Calculations on SrMgNiH4 (space group P213) with DFT (r2SCAN) yield a highest phonon frequency of 1616 cm-1, a mean phonon frequency of 624 cm-1, a Debye temperature of the mean phonon frequency of 1198 K, a widest phonon gap of 675 cm-1, a zero point energy of 116.1 meV/atom and an isochoric specific heat at 298 K of 0.582 J/(g K). With DFT (r2SCAN), we obtain for SrCaLaBiO6 (space group Pc) a strongest Raman line of 610 cm-1, a strongest Raman line percent of area of 41, a strongest Raman line efficiency of 410 ×10⁻⁹ per cm per sr, a total Raman efficiency of 1000 ×10⁻⁹ per cm per sr and a mean electronic permittivity of 4.16. With PBEsol+DMFT, we obtain for TaNb2Co6Ga3 (space group Immm) a largest lasting moment of a d shell in the paramagnet of 0.557 μB, a largest instantaneous moment of a d shell of 1.697 μB and a mass enhancement of the quasiparticles of 1.997. Calculations on C2/m Ta2Te3(20-1) on P21/m ZrTe3(001) with r²SCAN+rVV10 yield a work of separation of 0.29 J/m², a shortest distance across of 3.57 Å and a contact potential of -0.24 eV. With r²SCAN with spin–orbit coupling, we obtain for SrCaSe2 (space group P63/mmc) a r2SCAN gap with the coupling of 2.28 eV. With DFT-LDA, we obtain for LaScP2 (space group P4/mmm) a volume of 22.3 Å³/atom. Calculations on Y2TaMnSi2 (space group P-4m2) with r²SCAN with spin–orbit coupling yield a magnetic anisotropy constant of 1.03 MJ/m³, a magnetic anisotropy energy of 0.77 meV per magnetic atom, a magnetic anisotropy field of 8.1 T, a magnetic hardness parameter of 3.57, a bound on the energy product of 20 kJ/m³ and a spin magnetisation of 0.32 T. Calculations on cuprous phosphide (space group Pm-3m) with DFT (PBEsol) yield a lowest optical phonon at the zone centre (negative if imaginary) of -118.7 cm⁻¹. Calculations on Sr3PaTi2O9 (space group P-3m1) with DFT (r2SCAN) yield a volume of 13.6 Å³/atom. With r²SCAN+U, we obtain for CoMn3O8 (space group P63mc) (at 300 K) a cubic forces at classical thermal displacements percent of harmonic of 12, a four phonon percent of heat carrying phonons scattering of 2 and a tunnelling percent of conductivity of 1. Calculations on 3R-copper indium oxide with MS2 yield a volume of 13.7 Å³/atom. Experimentally, it has a volume of 13.60 Å³/atom (diffraction). Calculations on Cs2Te5 (space group Cmcm) (at 300 K) with r²SCAN+rVV10 yield a median free path (heat carriers) of 9.7 nm, a median speed (heat carriers) of 1.2 km/s and a median lifetime (heat carriers) of 6.7 ps.